Measured properties

RaF2 (Fm-3m, 12 atoms per cell, diffraction) by measurement -> volume of the unit cell 260 Å³
K2VCuSe4 (Fddd, Z = 8, 293 K, diffraction) by measurement -> volume of the unit cell 1750 Å³
Ba (bcc, Im-3m, 2 atoms per cell) by measurement -> volume of the unit cell 127 Å³
YbMg2Bi2 (P-3m1, 5 atoms per cell, 173 K, diffraction) by measurement -> volume of the unit cell 148 Å³
BaNaSbSe3 (P21/c, 24 atoms per cell, 296 K, diffraction) by measurement -> volume of the unit cell 724 Å³
La2Ru3Ge5 (Ibam, Z = 4) by measurement -> volume of the unit cell 741 Å³
SmPd3S4 (Pm-3n, 16 atoms per cell, powder) by measurement -> volume of the unit cell 297 Å³
RbCl (Fm-3m, 8 atoms per cell) by measurement -> volume of the unit cell 280 Å³
UPt3 (hexagonal MgCd3-type, P63/mmc, Z = 2, X-ray diffraction) by measurement -> volume of the unit cell 141 Å³
CaAlSiO4F (C2/c, 32 atoms per cell, diffraction) by measurement -> volume of the unit cell 344 Å³
P3Pb5ClO12 (P63/m, Z = 2, diffraction) by measurement -> volume of the unit cell 634 Å³
CoAl (CsCl type, Pm-3m, 2 atoms per cell) by measurement -> volume of the unit cell 23 Å³
LiBiO2 (Ibam, 32 atoms per cell, diffraction) by measurement -> volume of the unit cell 464 Å³
Gd2Zr2O7 (pyrochlore, Fd-3m, Z = 8, powder, 298 K, approximate, high-temperature XRD) by measurement -> volume of the unit cell 1170 Å³
H6C6NClO2 (Pnma, 64 atoms per cell, 150 K, diffraction) by measurement -> volume of the unit cell 698 Å³
BaB2H14N2 (Pnc2, Z = 2, 248 K, diffraction) by measurement -> volume of the unit cell 396 Å³
Sm3S4 (I-43d, Z = 4, stoichiometric composition) by measurement -> volume of the unit cell 618 Å³
CsMgPH12O10 (P63mc, 50 atoms per cell, 293 K, diffraction) by measurement -> volume of the unit cell 493 Å³
CuGaTe2 (I-42d, Z = 4, experimental value quoted from Hahn et al.) by measurement -> volume of the unit cell 427 Å³
K5SnSb3 (P21/c, 36 atoms per cell, diffraction) by measurement -> volume of the unit cell 1350 Å³
Sr2MnGe2O7 (P-421m, 24 atoms per cell, 2.5 K, powder neutron diffraction) by measurement -> volume of the unit cell 364 Å³
Sr2Sc2B4O11 (P-1, 19 atoms per cell, diffraction) by measurement -> volume of the unit cell 220 Å³
Li2Pr2Ge3 (Cmcm, Z = 4, 200 K, diffraction) by measurement -> volume of the unit cell 575 Å³
SrGe3 (I4/mmm, Z = 8, 293 K, synchrotron powder XRD) by measurement -> volume of the unit cell 732 Å³
In2VO5 (orthorhombic, Pnma, Z = 4, single crystal, 100 K, single-crystal x-ray diffraction) by measurement -> volume of the unit cell 373 Å³
Fe21Mo2C6 (D8_4 ordered, Fm-3m, Z = 4) by measurement -> volume of the unit cell 1170 Å³
Zr (β, bcc, Im-3m, 2 atoms per cell, above 863 C) by measurement -> volume of the unit cell 47 Å³
Rb2PtCl6 (cubic, Fm-3m, Z = 4) by measurement -> volume of the unit cell 971 Å³
NaMo2P3O12 (R-3c, hexagonal axes, 108 atoms per cell, diffraction) by measurement -> volume of the unit cell 1420 Å³
H11C2NO2 (Pna21, 64 atoms per cell, diffraction) by measurement -> volume of the unit cell 533 Å³
NpOs2 (Fd-3m, 24 atoms per cell, polycrystal) by measurement -> volume of the unit cell 427 Å³
NiTe (NiAs type, P63/mmc, Z = 2) by measurement -> volume of the unit cell 73 Å³